DFT results

Task: estimate the r²SCAN result for tetragonal Ni-Ir-Pt compound Ni4IrPt4 (I4/mmm).
Answer: compression modulus 244 GPa

Q: What does r2SCAN+rVV10 give for rhombohedral CHo2Te (R-3m)?
A: The compression modulus is 98 GPa.

Q: What does r²SCAN give for tetragonal Cr-Fe-Co compound CrFeCo2 (P4/mmm)?
A: The compression modulus is 163 GPa.

Task: estimate the MACE-MPA-0 (machine-learned potential) result for orthorhombic Ag2CdSSe3Ti (Amm2).
Answer: compression modulus 34 GPa

Task: estimate the r²SCAN result for MnZn13 (C2/m).
Answer: compression modulus 84 GPa

Task: estimate the r²SCAN result for monoclinic K3O4Sb (P2/c).
Answer: compression modulus 56 GPa

Q: What does r²SCAN give for tetragonal Sr-Ti-Pd compound SrTiPd2 (P4/mmm)?
A: The compression modulus is 85 GPa.

Task: estimate the r²SCAN result for hexagonal Lu-Au-In compound LuAuIn (P-62m).
Answer: compression modulus 99 GPa

Q: What does r²SCAN give for monoclinic Fe-Ni compound Fe2Ni (C2/m)?
A: The compression modulus is 184 GPa.
In experiments on Fe2Ni (alloy, Fm-3m), the bulk modulus is 101.6 GPa (298 K, adiabatic).

Q: What does r²SCAN give for SrRhCu2 (R-3m)?
A: The compression modulus is 74 GPa.

Q: What does r²SCAN give for Na3B3O5(OH)2 (Pnma)?
A: The compression modulus is 56 GPa.

Task: estimate the MACE-MPA-0 (machine-learned potential) result for WAg5 (R32).
Answer: compression modulus 114 GPa

Q: What does GGA-PBEsol give for monoclinic I5SbSc4 (C2/m)?
A: The compression modulus is 28 GPa.

Q: What does r²SCAN give for cubic yttrium sulfide Y7S8 (Fm-3m)?
A: The compression modulus is 85 GPa.

Task: estimate the r²SCAN result for tetragonal Ta-Pt compound TaPt3 (I4/mmm).
Answer: compression modulus 282 GPa

Task: estimate the r²SCAN result for hexagonal lutetium iron boride LuFe4B (P6/mmm).
Answer: compression modulus 161 GPa

Q: What does r2SCAN+rVV10 give for tetragonal Ag-Ga compound AgGa3 (P4/mmm)?
A: The compression modulus is 77 GPa.

Task: estimate the GGA-PBEsol result for triclinic AsNOTh2 (P1).
Answer: compression modulus 137 GPa

Task: estimate the r²SCAN result for CaYGe2 (Amm2).
Answer: compression modulus 68 GPa

Q: What does r²SCAN give for tetragonal barium strontium boride Ba2SrB18 (P4/mmm)?
A: The compression modulus is 151 GPa.

Q: What does r²SCAN give for orthorhombic Y-Pd-Zn compound Y3Pd2Zn9 (Immm)?
A: The compression modulus is 95 GPa.

Task: estimate the r2SCAN+U result for rhombohedral CaCu3HfO12Tc3 (R-3).
Answer: compression modulus 224 GPa

Q: What does r2SCAN+rVV10 give for monoclinic rubidium copper gold sulfide RbCuAu2S2 (C2/m)?
A: The compression modulus is 20 GPa.

Q: What does r²SCAN give for monoclinic cobalt nickel antimonide CoNiSb4 (P2/m)?
A: The compression modulus is 102 GPa.

Q: What does r2SCAN+U give for ZnIn2VO6 (P1)?
A: The compression modulus is 133 GPa.

Q: What does r²SCAN give for orthorhombic ordered Mg0.2Zn0.8O (Imm2)?
A: The compression modulus is 144 GPa.

Task: estimate the GGA-PBEsol result for orthorhombic scandium cobalt silicide ScCoSi (Pnma).
Answer: compression modulus 152 GPa

Task: estimate the r²SCAN result for tetragonal tantalum carbide Ta5C4 (I4/m).
Answer: compression modulus 293 GPa

Task: estimate the r2SCAN+rVV10 result for tetragonal ordered BeSe0.8S0.2 (I-4).
Answer: compression modulus 85 GPa

Q: What does r2SCAN+U give for triclinic silver iron vanadium oxide AgFeV2O7 (P-1)?
A: The compression modulus is 90 GPa.

Task: estimate the HSE result for trigonal tin lead telluride Sn5PbTe6 (P-31m).
Answer: compression modulus 41 GPa

Q: What does r2SCAN, Reuss's bound at 300 K give for post-perovskite CaIrO3?
A: The compression modulus is 169 GPa.
Experiment gives it a bulk modulus of 181 GPa (single crystal, single-crystal compression to 8 GPa).